Computed values

monoclinic Ca1 I4 Sn1 (#12), calculated at 300 K | r²SCAN+rVV10 | κL 1.0 W/mK | phonon thermal conductivity of the isotopically pure crystal 1.0 W/mK | polycrystalline lattice thermal conductivity (100 nm grain size) 0.84 W/mK | phononic thermal diffusivity 1.0 mm²/s | isochoric heat capacity Cv 1.00 MJ/(m³ K) | heat-capacity-weighted mean anharmonic linewidth relative to frequency (%) 3.6
orthorhombic Ba1 O6 Te2 (#63), calculated at 600 K | r2SCAN | κL 1.2 W/mK | phonon thermal conductivity of the isotopically pure crystal 1.2 W/mK | polycrystalline lattice thermal conductivity (100 nm grain size) 1.2 W/mK | phononic thermal diffusivity 0.46 mm²/s | isochoric heat capacity Cv 2.61 MJ/(m³ K) | heat-capacity-weighted mean anharmonic linewidth relative to frequency (%) 8.0
cubic Al1 Mn1 Ni1 Ti1 (#216), calculated at 600 K | r2SCAN | κL 19 W/mK | phonon thermal conductivity of the isotopically pure crystal 21 W/mK | polycrystalline lattice thermal conductivity (100 nm grain size) 14 W/mK | phononic thermal diffusivity 5.9 mm²/s | isochoric heat capacity Cv 3.22 MJ/(m³ K) | heat-capacity-weighted mean anharmonic linewidth relative to frequency (%) 0.61
orthorhombic Ga1 O5 Sc1 Sr2 (#46), calculated at 600 K | r2SCAN | κL 1.9 W/mK | phonon thermal conductivity of the isotopically pure crystal 1.9 W/mK | polycrystalline lattice thermal conductivity (100 nm grain size) 1.7 W/mK | phononic thermal diffusivity 0.69 mm²/s | isochoric heat capacity Cv 2.75 MJ/(m³ K) | heat-capacity-weighted mean anharmonic linewidth relative to frequency (%) 7.2
tetragonal Ge1 Mn1 Te4 Tl2 (#121), calculated at 300 K | r²SCAN+rVV10 | phononic part of the thermal conductivity for heat flow along the crystallographic a axis 0.24 W/mK | phonon thermal conductivity along b 0.24 W/mK | lattice thermal conductivity κl in the c direction 0.63 W/mK
Gd3SbO3 (C2/m), at 600 K | r2SCAN | κL 1.4 W/mK | phonon thermal conductivity of the isotopically pure crystal 1.4 W/mK | polycrystalline lattice thermal conductivity (100 nm grain size) 1.2 W/mK | phononic thermal diffusivity 0.66 mm²/s | isochoric heat capacity Cv 2.08 MJ/(m³ K) | heat-capacity-weighted mean anharmonic linewidth relative to frequency (%) 7.2
monoclinic Co1 Cr2 Se4 (#12), calculated at 300 K | r2SCAN | κL 3.4 W/mK | phonon thermal conductivity of the isotopically pure crystal 3.4 W/mK | polycrystalline lattice thermal conductivity (100 nm grain size) 2.6 W/mK | phononic thermal diffusivity 1.7 mm²/s | isochoric heat capacity Cv 2.05 MJ/(m³ K) | heat-capacity-weighted mean anharmonic linewidth relative to frequency (%) 1.8
tetragonal lithium nitridotungstate (Li6WN4) (#137), calculated at 300 K | r2SCAN | κL 9.3 W/mK | phonon thermal conductivity of the isotopically pure crystal 9.5 W/mK | polycrystalline lattice thermal conductivity (100 nm grain size) 5.5 W/mK | phononic thermal diffusivity 3.2 mm²/s | isochoric heat capacity Cv 2.92 MJ/(m³ K) | heat-capacity-weighted mean anharmonic linewidth relative to frequency (%) 1.6
CrAsTe (Pca21), at 300 K | r2SCAN | phononic part of the thermal conductivity for heat flow along the crystallographic a axis 14 W/mK | phonon thermal conductivity along b 13 W/mK | lattice thermal conductivity κl in the c direction 15 W/mK
trigonal Mn2 Nb2 O9 Zn2 (#165), calculated at 300 K | r²SCAN+U | κL 2.1 W/mK | phonon thermal conductivity of the isotopically pure crystal 2.1 W/mK | polycrystalline lattice thermal conductivity (100 nm grain size) 1.9 W/mK | phononic thermal diffusivity 0.73 mm²/s | isochoric heat capacity Cv 2.88 MJ/(m³ K) | heat-capacity-weighted mean anharmonic linewidth relative to frequency (%) 5.0
orthorhombic indium(III) selenide (In2Se3) (#44), calculated at 300 K | r²SCAN+rVV10 | κL 2.6 W/mK | phonon thermal conductivity of the isotopically pure crystal 2.6 W/mK | polycrystalline lattice thermal conductivity (100 nm grain size) 2.0 W/mK | phononic thermal diffusivity 1.9 mm²/s | isochoric heat capacity Cv 1.37 MJ/(m³ K) | heat-capacity-weighted mean anharmonic linewidth relative to frequency (%) 1.9; vs expt.: In2Se3 (α1, hexagonal): thermal conductivity = 1.05 W/(m K) (300 K, lattice part)
rhombohedral Cu3 S3 Y1 (#148), calculated at 300 K | r2SCAN | κL 1.2 W/mK | phonon thermal conductivity of the isotopically pure crystal 1.3 W/mK | polycrystalline lattice thermal conductivity (100 nm grain size) 1.0 W/mK | phononic thermal diffusivity 0.57 mm²/s | isochoric heat capacity Cv 2.20 MJ/(m³ K) | heat-capacity-weighted mean anharmonic linewidth relative to frequency (%) 5.4
distorted infinite-layer CaFeO2, calculated at 600 K | r²SCAN+U | phononic part of the thermal conductivity for heat flow along the crystallographic a axis 5.0 W/mK | phonon thermal conductivity along b 5.0 W/mK | lattice thermal conductivity κl in the c direction 3.1 W/mK
trigonal Al1 P1 Si1 (#156), calculated at 300 K | r2SCAN | phononic part of the thermal conductivity for heat flow along the crystallographic a axis 97 W/mK | phonon thermal conductivity along b 97 W/mK | lattice thermal conductivity κl in the c direction 84 W/mK
monoclinic Bi1 Cu1 O3 (#14), calculated at 300 K | r2SCAN | phononic part of the thermal conductivity for heat flow along the crystallographic a axis 3.3 W/mK | phonon thermal conductivity along b 4.4 W/mK | lattice thermal conductivity κl in the c direction 1.9 W/mK
alpha-lithium ferrite, calculated at 300 K | r²SCAN+U | κL 13 W/mK | phonon thermal conductivity of the isotopically pure crystal 13 W/mK | polycrystalline lattice thermal conductivity (100 nm grain size) 5.3 W/mK | phononic thermal diffusivity 4.4 mm²/s | isochoric heat capacity Cv 3.05 MJ/(m³ K) | heat-capacity-weighted mean anharmonic linewidth relative to frequency (%) 2.0
orthorhombic Ca4 Mg1 N6 Si2 (#70), calculated at 300 K | r2SCAN | phononic part of the thermal conductivity for heat flow along the crystallographic a axis 5.0 W/mK | phonon thermal conductivity along b 2.9 W/mK | lattice thermal conductivity κl in the c direction 3.0 W/mK
rhombohedral FeF3 (R-3c), at 300 K | r²SCAN+U | κL 6.5 W/mK | phonon thermal conductivity of the isotopically pure crystal 6.5 W/mK | polycrystalline lattice thermal conductivity (100 nm grain size) 5.4 W/mK | phononic thermal diffusivity 2.4 mm²/s | isochoric heat capacity Cv 2.68 MJ/(m³ K) | heat-capacity-weighted mean anharmonic linewidth relative to frequency (%) 2.7
orthorhombic Gd1 O4 Sr2 (#55), calculated at 300 K | r2SCAN | κL 5.4 W/mK | phonon thermal conductivity of the isotopically pure crystal 5.4 W/mK | polycrystalline lattice thermal conductivity (100 nm grain size) 3.8 W/mK | phononic thermal diffusivity 2.4 mm²/s | isochoric heat capacity Cv 2.26 MJ/(m³ K) | heat-capacity-weighted mean anharmonic linewidth relative to frequency (%) 2.1
monoclinic Cl6 Cu1 Os1 (#12), calculated at 300 K | r²SCAN+rVV10 | phononic part of the thermal conductivity for heat flow along the crystallographic a axis 2.6 W/mK | phonon thermal conductivity along b 0.68 W/mK | lattice thermal conductivity κl in the c direction 6.4 W/mK
antifluorite magnesium stannide, calculated at 300 K | r2SCAN | κL 8.1 W/mK | phonon thermal conductivity of the isotopically pure crystal 8.6 W/mK | polycrystalline lattice thermal conductivity (100 nm grain size) 5.2 W/mK | phononic thermal diffusivity 5.4 mm²/s | isochoric heat capacity Cv 1.52 MJ/(m³ K) | heat-capacity-weighted mean anharmonic linewidth relative to frequency (%) 1.2; vs expt.: thermal conductivity = 9.2 W/(m K) (antifluorite, 300 K)
Zr2Al4C5 (R-3m), at 600 K | r2SCAN (remark: metallic, and in good metals electrons carry most of the heat; by r2SCAN, their part is 13 W/(m K) at 300 K; the lattice part leaves out scattering by electrons, so may be too high) | phononic part of the thermal conductivity for heat flow along the crystallographic a axis 13 W/mK | phonon thermal conductivity along b 13 W/mK | lattice thermal conductivity κl in the c direction 4.5 W/mK
Li3Sr2C6O6N6F (P63/m), at 600 K | r2SCAN | phononic part of the thermal conductivity for heat flow along the crystallographic a axis 1.4 W/mK | phonon thermal conductivity along b 1.4 W/mK | lattice thermal conductivity κl in the c direction 1.2 W/mK
CuMnGaSe3 (Cm), at 300 K | r2SCAN | κL 5.5 W/mK | phonon thermal conductivity of the isotopically pure crystal 5.5 W/mK | polycrystalline lattice thermal conductivity (100 nm grain size) 2.8 W/mK | phononic thermal diffusivity 3.2 mm²/s | isochoric heat capacity Cv 1.72 MJ/(m³ K) | heat-capacity-weighted mean anharmonic linewidth relative to frequency (%) 2.2
monoclinic Pr1 S6 Tb1 Yb2 (#11), calculated at 300 K | r²SCAN+rVV10 | κL 4.4 W/mK | phonon thermal conductivity of the isotopically pure crystal 4.4 W/mK | polycrystalline lattice thermal conductivity (100 nm grain size) 2.7 W/mK | phononic thermal diffusivity 2.6 mm²/s | isochoric heat capacity Cv 1.67 MJ/(m³ K) | heat-capacity-weighted mean anharmonic linewidth relative to frequency (%) 1.2
cubic thulium nitride (TmN) (#225), calculated at 300 K | r2SCAN | κL 28 W/mK | phonon thermal conductivity of the isotopically pure crystal 28 W/mK | polycrystalline lattice thermal conductivity (100 nm grain size) 17 W/mK | phononic thermal diffusivity 11 mm²/s | isochoric heat capacity Cv 2.52 MJ/(m³ K) | heat-capacity-weighted mean anharmonic linewidth relative to frequency (%) 1.4
hexagonal Al1 Ni1 S7 Y3 (#173), calculated at 300 K | r2SCAN | phononic part of the thermal conductivity for heat flow along the crystallographic a axis 1.6 W/mK | phonon thermal conductivity along b 1.6 W/mK | lattice thermal conductivity κl in the c direction 2.8 W/mK
NdPO4 (P6222), at 300 K | r2SCAN | κL 4.6 W/mK | phonon thermal conductivity of the isotopically pure crystal 4.7 W/mK | polycrystalline lattice thermal conductivity (100 nm grain size) 3.3 W/mK | phononic thermal diffusivity 2.6 mm²/s | isochoric heat capacity Cv 1.80 MJ/(m³ K) | heat-capacity-weighted mean anharmonic linewidth relative to frequency (%) 1.6; vs expt.: NdPO4 (P21/c): thermal conductivity = 3.05 W/(m K) (polycrystal, 298 K, from thermal diffusivity)
monoclinic Ca2 Li1 N3 Si1 (#14), calculated at 600 K | r2SCAN | κL 2.1 W/mK | phonon thermal conductivity of the isotopically pure crystal 2.1 W/mK | polycrystalline lattice thermal conductivity (100 nm grain size) 1.9 W/mK | phononic thermal diffusivity 0.71 mm²/s | isochoric heat capacity Cv 2.99 MJ/(m³ K) | heat-capacity-weighted mean anharmonic linewidth relative to frequency (%) 5.6
tetragonal Ba1 F1 Mn1 P1 (#129), calculated at 300 K | r2SCAN | κL 7.3 W/mK | phonon thermal conductivity of the isotopically pure crystal 7.3 W/mK | polycrystalline lattice thermal conductivity (100 nm grain size) 4.3 W/mK | phononic thermal diffusivity 3.9 mm²/s | isochoric heat capacity Cv 1.86 MJ/(m³ K) | heat-capacity-weighted mean anharmonic linewidth relative to frequency (%) 1.1
orthorhombic Cu1 O4 Rh1 Zn1 (#74), calculated at 300 K | r2SCAN | κL 23 W/mK | phonon thermal conductivity of the isotopically pure crystal 24 W/mK | polycrystalline lattice thermal conductivity (100 nm grain size) 9.8 W/mK | phononic thermal diffusivity 7.7 mm²/s | isochoric heat capacity Cv 3.01 MJ/(m³ K) | heat-capacity-weighted mean anharmonic linewidth relative to frequency (%) 1.2
MnF4 (I41/a), at 600 K | r²SCAN+U | phononic part of the thermal conductivity for heat flow along the crystallographic a axis 1.9 W/mK | phonon thermal conductivity along b 1.9 W/mK | lattice thermal conductivity κl in the c direction 0.63 W/mK